Calculated properties

Formula & Space group & System & Theory & Remark & Result & expt. \\
\hline
La$_{2}$AlCrO$_{6}$ & C2/m & - & r2SCAN+U and HSE06 & - & highest infrared-active longitudinal optical mode frequency 736 cm^-1 & - \\
La4Ir & I41/amd & - & r2SCAN meta-GGA & - & elastic modulus c$_{11}$ 63.5 GPa; elastic modulus c$_{12}$ 27.4 GPa; elastic modulus c$_{13}$ 22.3 GPa; elastic modulus c$_{33}$ 52.9 GPa; elastic modulus c$_{44}$ 15.3 GPa; elastic modulus c$_{66}$ 14.8 GPa & - \\
K$_{5}$CuO$_{2}$Se & P4/mmm & - & r2SCAN+rVV10 shifted to the HSE06 gap & - & calculated optical absorption onset relative to E$_{g}$ 0.41 eV; absorption threshold for vertical transitions at α = 10 μm⁻¹ 4.15 eV; direct absorption coefficient at 589 nm 0.00 per μm; η$_{max}$ of an ideal 0.5 μm thick solar cell (direct transitions only) 2.8 % & - \\
Al$_{2}$Si & Immm & - & r2SCAN meta-GGA & - & calculated density 3.01 g cm⁻³; signed distance to the hull of all other phases (positive above) 199 meV per atom; atomization energy per atom 3.75 eV per atom; total DOS at the Fermi energy 0.36 per eV per atom & - \\
CaPb$_{4}$Se$_{5}$ & I4/m & - & HISS & - & calculated E$_{g}$ 1.6 eV & - \\
LaIn$_{3}$ & Pm$\bar{3}$m & - & r2SCAN meta-GGA & - & highest phonon energy ħω_max 18 meV & - \\
CuSbSe & Pnma & neutral copper vacancy, 24-atom supercell & HSE06 hybrid DFT & - & calculated widest band gap in the vicinity of the Fermi level 0.465 eV; calculated electronic gap between occupied and empty levels 0.000 eV & - \\
C26H38CuN4O8 & P1 & - & r2SCAN+rVV10 & - & magnetic moment 0.0 μ_B/atom & - \\
Ag$_{2.667}$Cu$_{0.333}$AsS$_{4}$ & Pmn2$_{1}$ & configurationally random alloy & r2SCAN meta-GGA & - & ΔH$_{mix}$ 4.6 meV per atom; solid-solution interaction parameter W 0.124 eV per shared site; calculated density 4.83 g cm⁻³; relative volume deviation from Vegard's law -0.2 % & - \\
C16H18 & C2/c & - & r2SCAN+rVV10 shifted to the HSE06 gap & - & absorption threshold for vertical transitions at α = 1 μm⁻¹ 4.93 eV; calculated optical absorption onset relative to E$_{g}$ 0.15 eV; absorption threshold for vertical transitions at α = 10 μm⁻¹ 4.97 eV; direct absorption coefficient at 589 nm 0.00 per μm; η$_{max}$ of an ideal 0.5 μm thick solar cell (direct transitions only) 0.0 % & - \\
Ba$_{3}$Y$_{2}$O$_{5}$Br$_{2}$ & I4/mmm & - & r2SCAN meta-GGA & - & valence-band separation E$_{v1}$ − E$_{v2}$ 0.00 eV & - \\
BaAcAlTe$_{4}$ & P2$_{1}$/m & - & r2SCAN+rVV10 & - & average volume per atom 37 A^3/atom & - \\
Na$_{3}$SbO$_{3}$ & I$\bar{4}$3m & - & r2SCAN meta-GGA & - & total (electronic + ionic) dielectric constant 6 & - \\
Cu$_{2}$SiS$_{3}$ & Fdd2 & - & r2SCAN meta-GGA & - & energy above the hull (EAH) 10 meV per atom; atomization energy per atom 4.10 eV per atom; calculated density 3.99 g cm⁻³ & Cu2SiS3 (wurtzite, P63mc): density 3.81 g/cm³ (high-temperature modification) \\
epsilon-In$_{2}$S$_{3}$(01$\bar{1}$2) surface & - & outermost layer S, subsurface In & r2SCAN meta-GGA & - & direction-averaged surface stress (tensile positive) 0.5 N/m & - \\
Ag$_{3}$V$_{2}$O$_{8}$ & P$\bar{1}$ & - & r2SCAN+U & - & G 25 GPa; Young modulus 66 GPa & - \\
Fm-3m ErSb(100) on P42/mnm RuIn3(001) & - & - & r2SCAN+rVV10 & - & shortest nearest-neighbour distance across the interface 2.85 angstrom; interface dipole potential step ΔV 0.00353 eV & - \\
AgCuO$_{2}$ & P2$_{1}$/c & - & r2SCAN meta-GGA & - & bulk modulus −V(∂P/∂V) 95.9 GPa & AgCuO2 (C2/m): bulk modulus 118.2 GPa (high-pressure X-ray powder diffraction to 36 GPa) \\
Nb$_{2}$VMn$_{3}$ & P4/mmm & +3% (110) biaxial strain, out-of-plane dimension fixed & r2SCAN meta-GGA & - & calculated E$_{g}$ 0.0 eV & - \\
KCuRuF$_{6}$ & C2 & - & HSE06 hybrid DFT & - & largest magnitude of the magnetisation integrated over one Cu-centred atomic sphere 0.82 μB; largest magnitude of the magnetisation integrated over one Ru-centred atomic sphere 0.64 μB & - \\
sodalite-type Ca$_{4}$Al$_{6}$O$_{13}$ & - & p-type carriers & r2SCAN+SOC & The holes are so heavy that they may hop rather than move in bands, which the calculation assumes & Seebeck coefficient S at T = 300 K and doping concentration 1e+18 cm⁻³ 828 uV/K; Seebeck coefficient S at T = 300 K and doping concentration 1e+19 cm⁻³ 630 uV/K; Seebeck coefficient S at T = 300 K and doping concentration 1e+20 cm⁻³ 431 uV/K; Seebeck coefficient S at T = 300 K and doping concentration 1e+21 cm⁻³ 230 uV/K & - \\
MgPtAl & P-62m & - & r2SCAN meta-GGA & - & bulk modulus B$_{0}$ 120 GPa & - \\
C$_{5}$H$_{5}$NICl & P$\bar{1}$ & - & r2SCAN+rVV10 & - & energy above the hull (EAH) 245 meV per atom; atomization energy per atom 4.55 eV per atom; calculated density 2.24 g cm⁻³; formation energy per atom including spin-orbit coupling -0.104 eV per atom & - \\
Sr$_{2}$P$_{2}$Se$_{6}$ & P2$_{1}$/c & - & r2SCAN+rVV10 & - & valence-band separation E$_{v1}$ − E$_{v2}$ 0.00 eV & - \\